Simulation summary

r2SCAN+rVV10 run on Au2SiTe3 (space group P2_1/c), spin polarization neglected finished: volume per atom = 27.4 Å³/atom
PET-OMat-S (machine-learned potential) run on GePbC2 (space group P3m1) finished: volume per atom = 16.1 Å³/atom
r²SCAN run on ordered Rb0.8Cs0.2H (space group R-3m) finished: volume per atom = 28.1 Å³/atom
r²SCAN run on PbN3Cl (space group P2_1/m), +2.4% axial strain in the [001] direction finished: volume per atom = 17.3 Å³/atom
r²SCAN run on ScNb0.75Ta0.25O4 (space group P2/c), random mixed crystal finished: volume per atom = 11.6 Å³/atom
r²SCAN run on ZnCu3Ca3 (space group Cmcm) finished: volume per atom = 21.5 Å³/atom
r²SCAN run on BaLaScZrO6 (space group C2/m) finished: volume per atom = 14.0 Å³/atom
r2SCAN+rVV10 run on C14H14BrN (space group P-1) finished: volume per atom = 9.4 Å³/atom
r2SCAN+D3(BJ)+SOC run on ZnBaTe2O7 (space group Ama2) finished: volume per atom = 14.0 Å³/atom [experiment: volume 14.12 Å³/atom (296 K, diffraction)]
r²SCAN run on In6Ir4La (space group I-42m) finished: volume per atom = 21.9 Å³/atom
r²SCAN run on AgSc3O (space group Cmcm) finished: volume per atom = 17.2 Å³/atom
r²SCAN run on Sm2Te4O11 (space group C2/c) finished: volume per atom = 15.1 Å³/atom [experiment: volume 14.91 Å³/atom (298 K, diffraction)]
HSE run on SnGe2C3Si2 (space group P1) finished: volume per atom = 14.2 Å³/atom
r²SCAN run on Cu2Pt3 (space group P-3m1) finished: volume per atom = 14.0 Å³/atom
r²SCAN run on Ga4Zn2Ba3 (space group P-62m) finished: volume per atom = 28.7 Å³/atom
DFT-LDA run on carbon dioxide (space group Pbcn) finished: volume per atom = 12.6 Å³/atom [experiment: CO2 (Pa-3): volume 14.82 Å³/atom (150 K, diffraction)]